a-O₀.₅₇₁₄In₀.₁₄₂₉Ga₀.₁₄₂₉Zn₀.₁₄₂₉, Sn dopant on a Zn site, mean of the individual site values by DFT-HSE06 (remark: this method failed its lab check; a learned potential made the glass; often metastable) -> (+2/0) thermodynamic transition level above the valence band edge 2.71 eV, (+2/0) thermodynamic transition level below the conduction band edge -0.04 eV
rock-salt NaF [Fm-3m] by PBEsol, harmonic -> lowest Γ-point optical phonon frequency (PBEsol, negative if imaginary) 240 cm⁻¹, ω_max(Γ) (PBEsol, no NAC) 240 cm⁻¹, lowest cell-doubling zone-boundary phonon frequency from PBEsol (imaginary frequencies given as negative) 141 cm⁻¹, PBEsol frequency of the most unstable phonon mode (negative, or 0 if no mode is unstable) 0 cm⁻¹, maximum phonon frequency (PBEsol) 401 cm⁻¹, centroid of the PBEsol phonon density of states 218 cm⁻¹; vs experimental value: highest zone-centre phonon = 250.5 cm⁻¹
SrV₂F₆ [P3̄1m, no. 162], at T = 300 K by r2SCAN+U -> 100 × F_cubic/F_harmonic at classical thermal displacements 23, percent 4-phonon contribution to τ⁻¹ of heat-carrying phonons 11, percentage contribution of tunneling to thermal conductivity 8
CdBi₃ [Pm3̄m, no. 221] by r2SCAN+rVV10 -> cell volume per atom 29.3 Å³ per atom
pyrite-type MgSe₂, at T = 600 K by DFT-r2SCAN -> 100 × F_cubic/F_harmonic at classical thermal displacements 28, percent 4-phonon contribution to τ⁻¹ of heat-carrying phonons 17, percentage contribution of tunneling to thermal conductivity 7
SmPd₃S₄ [Pm3̄n, no. 223] by DFT-r2SCAN -> mean Bader basin volume V_Bader of Sm 16.9 Å3, mean Bader basin volume V_Bader of Pd 18.3 Å3, mean Bader basin volume V_Bader of S 19.8 Å3
thallium arsenic selenide (Tl₃AsSe₃) [P2₁3, no. 198], temperature: 300 by r2SCAN+rVV10 -> r2SCAN Boltzmann-transport lattice thermal conductivity κl along the best-conducting direction at 300 K 0.31 W/m·K, r2SCAN-BTE orientationally averaged lattice thermal conductivity at 300 K in the isotopically pure limit 0.31 W/m·K, 4ph scattering rate Γ_4ph normalised by the total rate for heat-carrying modes at 300 K (BTE with r2SCAN force constants) 15.1 %, thermal-conductivity-weighted median phonon mean free path at 300 K from r2SCAN BTE calculations 7.7 nm, κL along a at 300 K (BTE, r2SCAN) 0.31 W/m·K, BTE-calculated b-direction phonon thermal conductivity κph at 300 K in r2SCAN 0.31 W/m·K; vs experimental value: Tl3AsSe3 (R3m): thermal conductivity = 0.35 W/(m K) (295 K)
LiAlGe [F-43m], holes by r2SCAN + SOC (remark: The undoped crystal's own electrons and holes change the coefficient by 10 μV/K or more up to 10¹⁸ per cm³ at 300 K, up to 10¹⁹ at 600 K and up to 10²⁰ at 900 K, and the second set's often at heavier doping and lower temperature too. Those values hang on the gap, and on giving electrons and holes the same relaxation time. r2SCAN usually makes a gap too narrow. HSE06 gives these bands a gap of 0.35 eV) -> Seebeck coefficient S at T = 900 K and doping concentration 1e+18 cm⁻³ 26 μV K⁻¹, Seebeck coefficient S at T = 900 K and doping concentration 1e+19 cm⁻³ 103 μV K⁻¹, Seebeck coefficient S at T = 900 K and doping concentration 1e+20 cm⁻³ 217 μV K⁻¹, Seebeck coefficient S at T = 900 K and doping concentration 1e+21 cm⁻³ 86 μV K⁻¹
ZrTiMo [Imma, no. 74] by DFT-r2SCAN -> Ti NQCC (absolute value) 14.3 MHz, frequency of the uppermost Ti NQR line 2.83 MHz, electric field gradient Vzz at Mo 10.3 ×10²¹ V/m², quadrupole asymmetry parameter for molybdenum 1, Mo NQCC (absolute value) 5.50 MHz, frequency of the uppermost Mo NQR line 1.46 MHz
CaPd₅ [P6/mmm, no. 191] by DFT-r2SCAN -> formation energy per atom -0.37 eV/atom
KNaB2Te2O10 [C2] by DFT-r2SCAN -> ρ_calc 4.85 g/cm³, energy relative to competing phases 170 meV per atom, cohesion energy 4.56 eV/atom
monoclinic zirconia, defect pair of a La dopant on a Zr site and a Ti dopant on a Zr site by DFT-HSE06 -> (0/-1) thermodynamic transition level above the valence band edge 0.99 eV, (0/-1) thermodynamic transition level below the conduction band edge 4.22 eV, (-1/-2) thermodynamic transition level above the valence band edge 4.09 eV, (-1/-2) thermodynamic transition level below the conduction band edge 1.12 eV
Zn₂SnSiAs₄ [I4̄, no. 82], electrons by HSE06 + SOC -> Seebeck coefficient S at T = 300 K and doping concentration 1e+18 cm⁻³ -204 μV K⁻¹, Seebeck coefficient S at T = 300 K and doping concentration 1e+19 cm⁻³ -114 μV K⁻¹, Seebeck coefficient S at T = 300 K and doping concentration 1e+20 cm⁻³ -67 μV K⁻¹
C₁₆H₂₄MgN₂O₈ [P1̄, no. 2] by r2SCAN+rVV10 -> hole mass along an axis tilted 10° from [11̄1̄] 18 m0
KNa₂RhH₆ [P3̄m1, no. 164] by r2SCAN + SOC -> SO split-off energy 0.21 eV, spin splitting of the valence band 0.00 meV, valence-band spin-splitting coefficient α 0.00 eV Å, spin splitting of the conduction band 0.00 meV, conduction band spin splitting parameter αc 0.00 eV Å
Pd₈PtZn₂ [C2/m, no. 12] by DFT-r2SCAN -> mean ε2 over 800–2500 nm (interband only, no Drude term) 61